Ce4UO8S2 (R-3m, no. 166) / r2SCAN+rVV10 / volume 16.0 Å³/atom
HfYB4 (Pmmm, no. 47) / DFT-PBEsol / volume 10.7 Å³/atom
Fe8Ga (Immm) / DFT-PBEsol / volume 11.0 Å³/atom
C4H5BrN2O (P-1) / r2SCAN+D4 / volume 11.0 Å³/atom; vs lab value: volume 11.53 Å³/atom (293 K, diffraction)
Ga8P4As3Sb (P3m1, no. 156), +2% strain applied along the [11-20] axis / DFT-PBEsol / volume 22.3 Å³/atom
Y2Pt2Si (C2/c, no. 15) / DFT-r2SCAN / volume 20.0 Å³/atom
In2SiS (P3m1) / DFT-r2SCAN / volume 27.5 Å³/atom
SrRuAl4 (Pmma) / DFT-r2SCAN / volume 20.1 Å³/atom
BaCdBiH (P4/nmm) / DFT-PBEsol / volume 25.0 Å³/atom
LaZr35 (P6/mmm) / DFT-r2SCAN / volume 23.5 Å³/atom
Bi3As5Te6 (Pm, no. 6), -2% equibiaxial strain in (001) / N12 / volume 28.9 Å³/atom
Sc4TiNb4N2 (I4/mmm, no. 139) / DFT-r2SCAN / volume 16.5 Å³/atom
Y3Sc3P2As3Sb (Cm, no. 8) / HISS+SOC / volume 22.8 Å³/atom
matlockite-type barium fluorobromide / DFT-HSE06 / volume 25.7 Å³/atom; vs lab value: volume 25.20 Å³/atom (diffraction)
PdAuIn2 (P-3m1, no. 164), -3% equibiaxial strain in (0001) / HSE12 / volume 21.0 Å³/atom
RbAgAu2Se2 (C2/m, no. 12) / PET-OMat-S+D3(BJ) (machine-learned potential) (remark: doubtful: it relaxed to a cell whose proportions differ from the given one's by over 8%) / volume 27.8 Å³/atom
ZrAuAl (P63mc) / DFT-r2SCAN / volume 18.8 Å³/atom
C6H8CuIN2 (P21/c, no. 14) / r2SCAN+rVV10 / volume 10.8 Å³/atom; vs lab value: volume 11.53 Å³/atom (298 K, diffraction)
C13H6S12 (P-1, no. 2) / rVV10 / volume 15.0 Å³/atom; vs lab value: volume 15.35 Å³/atom (150 K, diffraction)
Fe3In (P63/mmc, no. 194) / DFT-r2SCAN / volume 14.1 Å³/atom
emplectite BiCuS2 / r2SCAN+D4 / volume 21.6 Å³/atom; vs lab value: volume 21.85 Å³/atom (diffraction)
Y3Ag4Sn2Si2 (Immm, no. 71) / DFT-r2SCAN / volume 21.3 Å³/atom
GaHfS (P4/nmm, no. 129) / DFT-r2SCAN / volume 17.4 Å³/atom
SrVOF5 (Pbcm, no. 57) / DFT-r2SCAN / volume 13.5 Å³/atom